DFT results

Calculations on rhombohedral CuInSi2O6 (#146) ((0001) biaxial strain, ε_∥ = +1%, ε_⊥ = 0) with r²SCAN yield a strain energy of 2.992 meV atom⁻¹ and a mean biaxial stress (tension positive) of 5.349 GPa. Calculations on rhombohedral KSbS2 (#148) with HSE yield a formation energy per atom of -0.77 eV atom⁻¹. With r2SCAN+SOC, we obtain for triclinic K2Mo2O3(O2)4·4H2O (#2) a valence-band spin splitting of 0.00 meV, a VB spin-splitting coefficient α of 0.00 eV Å, a conduction-band spin splitting Δ_c of 0.00 meV and a spin-splitting coefficient α for conduction electrons of 0.00 eV Å. With a hybrid's calculation of manganese's light (HSE06 ΔSCF on r2SCAN+U's structure, scaled to measurement), we obtain for monoclinic Ca4GaNbO8 (#14) an E_em(Mn²⁺) of 1.901 eV. With r2SCAN+rVV10, we obtain for a film of hexagonal cobalt (10-11) on tetragonal Cu2HgSiTe4 (110) (remark: this method failed a lab check: work of separation) a separation work of 1.79 J/m². Calculations on tetragonal NbV2Mo (#123) with r²SCAN yield an electronic DOS at the Fermi energy of 1.10 per eV per atom. With r²SCAN, we obtain for tetragonal V3PdPt12 (#123) a V 3d orbital occupancy per atom of 3.7, a band center ε_3d − E_F of occupied V states of -2.29 eV, a Pd 4d orbital occupancy per atom of 9.2, a band center ε_4d − E_F of occupied Pd states of -2.64 eV, a Pt 5d orbital occupancy per atom of 8.9 and a band center ε_5d − E_F of occupied Pt states of -3.78 eV. Calculations on CaPtAu2 (P4/mmm) with r²SCAN yield a formation energy per atom of -0.61 eV atom⁻¹. With r2SCAN+U+rVV10, we obtain for monoclinic NiZrF7 (#4) a volumetric mass density of 4.36 g/cm^3 and an E_hull (compound itself excluded from the hull) of 61 meV atom⁻¹. With r2SCAN with HSE06 band edges, we obtain for N on Se's site in Zn5TeSe4 (I-4m2) (site 4f at 0 0.5 0.05, in the growth that favours it most) a defect formation energy with E_F halfway between the VBM and CBM of 1.65 eV. Calculations on monoclinic V2Pd5Pt4 (#10) with r²SCAN yield an average Bader charge of V of 1.25 e, an average Bader charge of Pd of -0.04 e and an average Bader charge of Pt of -0.58 e. Calculations on Cs3GaU3S8 (R-3m) with r2SCAN+rVV10 shifted to the HSE06 gap yield a refractive index n (λ → ∞) of 2.59, a clamped-ion dielectric permittivity ε(∞) of 6.73, a refractive index at 589 nm of 1.89, an optical birefringence (λ → ∞) of 0.639, a birefringence at 589 nm of 0.525 and a direct-transition absorption onset at α = 1 × 10⁴ cm⁻¹ of 1.37 eV. Calculations on the (100) surface of InAl2NP2 (Imm2) (7.5 Å film) with HSE yield a CBM depth below vacuum of 3.62 eV. Calculations on orthorhombic Ca3Cd2In (#65) with r²SCAN yield a L* (CIELAB colour) of 78, a CIELAB a* of -2, a color parameter b* of -3 and a C* of 4. With r²SCAN, we obtain for the (010) surface of ScInTe3 (Cmc21) a surface ionization potential (IP) of 5.49 eV. Calculations on rhombohedral LiTiV2F15 (#161) with r2SCAN+U+rVV10 yield a theoretical E_gap of 1.77 eV. With r2SCAN+rVV10, we obtain for Na3MnCr2Te6 (C2/m) a D(E_F) with spin-orbit interaction of 0.31 per eV per atom. Calculations on CsLi2AcBi2 (P-3m1) with r2SCAN shifted to the HSE06 gap+SOC yield an ordinary index n_o at 589 nm (E ⊥ c) of 3.22 and a RI at 589 nm (along c) of 3.15. Calculations on orthorhombic CeRhAs (#62) with RPBE yield a theoretical E_gap of 0.00 eV. With r2SCAN+rVV10, we obtain for rhombohedral calcium triflate (#148) a bulk modulus of 9 GPa. Calculations on MnV2Br6 (C2/m) with r2SCAN+U+rVV10 yield a shortest V–Br bond length of 2.65 Å and a shortest Mn–Br bond length of 2.68 Å. Calculations on Mg3Ni3MnO8 (R-3m) with r2SCAN+U yield an on-site magnetic moment m_Ni of 1.70 Bohr magnetons and an on-site magnetic moment m_Mn of -2.66 Bohr magnetons. With r²SCAN, we obtain for ZrNiAl (P-62c) a cell volume per atom of 15.8 Å³/atom. Calculations on Mn5Ni6Si (Immm) with MACE-MPA-0 (machine-learned potential) yield a frequency of the lowest Γ-point optical mode (negative values denote imaginary frequencies) of 80.26 cm-1. With r²SCAN, we obtain for CuBS2 (P21) an electron density-of-states effective mass of 2.6 m₀, an electron effective density of states (Nc) at 300 K of 1e+20 per cm³, an energy separation to the next conduction band of 0.69 eV, a hole mass of 1.8 m₀, a m_dh* of 4.3 m₀ and a N_v at 300 K of 2.2e+20 per cm³. Calculations on cubic Rb4MgU3O12 (#229) with r²SCAN yield a principal component of the electric field gradient at the rubidium site of -0.50 ×10²¹ V/m², a Rb-site field-gradient asymmetry parameter of 0.00, a Rb quadrupolar coupling magnitude of 1.61 MHz, a highest-frequency Rb NQR line of 0.806 MHz, a principal component of the electric field gradient at the magnesium site of 0.00 ×10²¹ V/m² and a principal component of the electric field gradient at the uranium site of 24.0 ×10²¹ V/m². With r2SCAN+rVV10, we obtain for orthorhombic SrZn2Bi2 (#69) a cell volume per atom of 26.8 Å³/atom. Calculations on triclinic Ca6Al3Si8N18 (#1) with r²SCAN yield a bandgap pressure coefficient α_P of -7.3 meV/GPa, a theoretical V(dE_g/dV) of 1.20 eV, a theoretical direct-gap volume deformation potential a_V of 1.31 eV and a bulk modulus of elasticity of 164 GPa. Calculations on a N-for-O substitution (N_O) in monoclinic yttrium oxyfluoride (#14) (at the allowed chemical potentials that minimize its formation energy) with r2SCAN with HSE06 band edges yield a formation energy at the VBM for charge state +3 of -2.28 eV, a formation energy at the VBM for charge state +2 of -1.34 eV, a formation energy at the VBM for charge state +1 of 0.84 eV, a formation energy at the VBM for charge state 0 of 2.28 eV and a formation energy at the VBM for charge state -1 of 4.80 eV. With r2SCAN+rVV10, we obtain for orthorhombic NaSn2Cl5 (#58) a principal component of the electric field gradient at the sodium site of -0.25 ×10²¹ V/m², a Na-site field-gradient asymmetry parameter of 0.42, a Na quadrupolar coupling magnitude of 0.638 MHz and a highest-frequency Na NQR line of 0.328 MHz. With r²SCAN, we obtain for monoclinic strontium gallate (#14) a bulk modulus of 83 GPa. Calculations on tetragonal Mg4IrPt3 (#123) with r²SCAN yield a cell volume per atom of 15.2 Å³/atom.